First-principles data

Hf-Ti-Ni compound Hf2TiNi3 in Pmmn
functional: DFT (r2SCAN)
volume: 15 Å³/atom

Sr-Ca-Zn-In compound SrCaZnIn in F-43m
functional: DFT (r2SCAN)
states at the Fermi level: 0.58 per eV per atom

Mg2BO3F in R-3c
functional: DFT (r2SCAN)
energy above hull: 103 meV/atom
cohesive energy: 5.72 eV/atom
density: 1.90 g/cm³

Cu3Te2O6F2 in C2/m
functional: r2SCAN+U+rVV10
field gradient Vzz (Te): -44.2 ×10²¹ V/m²
field gradient's asymmetry (Te): 0.36
field gradient Vzz (F): 7.69 ×10²¹ V/m²
field gradient's asymmetry (F): 0.30

Sc-Ga-Sn compound Sc4Ga3Sn in Pmm2
functional: DFT (r2SCAN)
elastic constant (C44): 39.0 GPa
elastic constant (C55): 39.9 GPa
elastic constant (C66): 83.8 GPa

Zr-Tl-Sn compound Zr12Tl3Sn in Pmmm, (1 1 2) face
functional: DFT (r2SCAN)
work function: 3.6 eV

Cu2CdSiS4 in I-42m
functional: r2SCAN+rVV10
volume: 19 Å³/atom
measured: Cu2CdSiS4 (Pmn21): volume = 19.24 Å³/atom (diffraction)

hafnium niobium gallium carbide HfNb3Ga2C2 in P3m1
functional: DFT (r2SCAN)
remark: metallic, and in good metals electrons carry most of the heat
bulk over shear modulus: 1.60
longitudinal sound speed: 6.16 km/s
transverse sound speed: 3.60 km/s
mean sound speed: 3.99 km/s
Debye temperature: 483 K
minimum lattice thermal conductivity: 1.2 W/(m K)

cubic BAs in F-43m, holes
functional: r2SCAN + spin-orbit coupling
Seebeck coefficient at 900 K (doping 1e+18 per cm³): 610 μV/K
Seebeck coefficient at 900 K (doping 1e+19 per cm³): 414 μV/K
Seebeck coefficient at 900 K (doping 1e+20 per cm³): 229 μV/K
Seebeck coefficient at 900 K (doping 1e+21 per cm³): 88 μV/K

barium palladium sulfide BaPdS2 in Cmcm
functional: r2SCAN+rVV10
vibrational free energy (50 K): 31 meV/atom
vibrational free energy (100 K): 26 meV/atom
vibrational free energy (200 K): 5 meV/atom
vibrational free energy (298 K): -27 meV/atom
vibrational free energy (600 K): -167 meV/atom
vibrational free energy (1000 K): -411 meV/atom

UNaO2Br2 in Amm2
functional: r2SCAN+U
electrons per atom (filled shells, Br 4p): 5.5
band centre from the valence band top (filled shells, Br 4p): -1.71 eV

ruthenium aluminum germanide Ru2AlGe in P4/mmm
functional: DFT (r2SCAN)
absorption of a small sphere in water (400 to 700 nm): 10 μm²/μm³
absorption of a small sphere in water (700 to 1350 nm): 14 μm²/μm³

Zr-Cu-Ga compound ZrCuGa in P63/mmc
functional: DFT (r2SCAN)
electrons per atom (filled shells, Ga 4p): 2.7
band centre from the Fermi level (filled shells, Ga 4p): -2.45 eV

TiHf5CN5 in Pm, neutral carbon on the nitrogen site (site 4 of 5), calculated in a cell of 24 atoms
functional: DFT (PBEsol)
density of states within about 0.4 eV of the Fermi level: 0.291 states/eV per atom

calcium lanthanum copper telluride CaLaCuTe3 in Cmcm
functional: r2SCAN+rVV10
field gradient Vzz (Ca): -1.45 ×10²¹ V/m²
field gradient's asymmetry (Ca): 0.06
quadrupole coupling size (Ca): 1.43 MHz
highest NQR line (Ca): 0.306 MHz
field gradient Vzz (La): 1.30 ×10²¹ V/m²
field gradient's asymmetry (La): 0.80

RuLaSrBaO6 in R3, +3% uniaxial deformation along [11-20]
functional: hybrid DFT (HSE06)
remark: not the ground state
calculated band gap: 2.3 eV